The first electron affinity of Yb is not positive, as its atom forms no stable anion.

Tables give the first electron affinity of Si as 1.39 eV.

The first electron affinity of Pt is 2.13 eV.

What is the first electron affinity of Pd? It is 0.56 eV.

What is the first electron affinity of Rn? It is zero or negative, since the atom doesn't bind an extra electron.

For Sb, the first electron affinity is 1.05 eV.